Simulation summary

formula	space group	system	measured	functional	remark	result
Ir3Ga2Al	P4/mmm	-0.75% biaxial strain in the (001) plane	-	GGA-PBEsol	-	E(ε) − E(0) 1.424 meV/atom; direction-averaged in-plane stress σip (positive for tension) -0.860 GPa
Ta3Mo	Immm	-	-	r2SCAN meta-GGA	-	volume-normalized absorption cross section of a small nanosphere in water (400–700 nm) 13 μm²/μm³; volume-normalized absorption cross section of a small nanosphere in water (700–1350 nm) 4.6 μm²/μm³
La₂PdAl₃	P6₃/mmc, hexagonal	-	-	r2SCAN meta-GGA	-	average Bader charge of La 1.09 e; average Bader charge of Pd -1.96 e; average Bader charge of Al -0.07 e
C₁₂H₉Cl₄NO	P1̄, triclinic	-	-	r2SCAN+rVV10	-	ΔEf -0.2 eV per atom
PaMnC₂	P4/nmm, tetragonal	-	-	r2SCAN, quasi-harmonic to first order	-	mean linear thermal expansion coefficient at room temperature from r2SCAN 7.2 ×10⁻⁶ K⁻¹; mean linear CTE (300–1000 K, r2SCAN) 8.5 ×10⁻⁶ K⁻¹; average Grüneisen parameter at room temperature (r2SCAN) 1.74; thermal pressure coefficient αK_T at room temperature calculated with r²SCAN 4.75 MPa/K
Ag₂HgGeTe₂S₂	Fmm2, orthorhombic	-	-	HSE06 with spin–orbit coupling	-	300 K thermoelectric power (TEP) without doping -432 uV/K; 600 K thermoelectric power (TEP) without doping -205 uV/K; 900 K thermoelectric power (TEP) without doping -140 uV/K
ZnInSnS₄	Imma, orthorhombic	-	-	r2SCAN meta-GGA	metallic, and in good metals electrons carry most of the heat	ratio of bulk modulus to shear modulus 2.70; vl 4.83 km/s; transverse wave speed cT 2.41 km/s; average speed of sound 2.70 km/s; Debye temp. 287 K; minimum lattice thermal conductivity κ_min 0.68 W m⁻¹ K⁻¹
NiAu3Zn	Cmcm	-	-	r2SCAN meta-GGA	-	Vzz(Ni) -1.62 ×10²¹ V/m²; ηQ(Ni) 0.11; Ni quadrupolar coupling constant CQ (absolute value) 6.36 MHz; max. NQR freq. (Ni) 3.18 MHz; Vzz(Zn) -0.18 ×10²¹ V/m²; ηQ(Zn) 0.70
InSbS₃	Pnma, orthorhombic	p-type conduction	-	r2SCAN with spin–orbit coupling	-	(PF/τ)_max (300 K) 24 ×10¹⁰ W/(m K² s); (PF/τ)_max (600 K) 37 ×10¹⁰ W/(m K² s); (PF/τ)_max (900 K) 47 ×10¹⁰ W/(m K² s)
Ag	P6/mmm, hexagonal	-	Ag (Fm-3m): band gap = 0 eV (a metal, no gap)	r2SCAN meta-GGA	-	calculated Eg 0.0 eV
HfRh₅Si	P4/mmm, tetragonal	-	-	r2SCAN meta-GGA	-	plasma frequency 4.87 eV; RMS Fermi velocity 4.62 ×10⁵ m/s; electrical resistivity times electron MFP 10.4 ×10⁻¹⁶ Ω m²; ħω_p,min 4.56 eV; maximum plasma frequency 5.02 eV; best-axis ρλ 9.94 ×10⁻¹⁶ Ω m²
MgSnF₆	Fm3̄m, cubic	-	-	r2SCAN meta-GGA	-	ΔE_hull 12 meV/atom; cohesive energy Ec 4.44 eV per atom; mass density 3.49 g cm⁻³; formation energy with SOC -3.156 eV per atom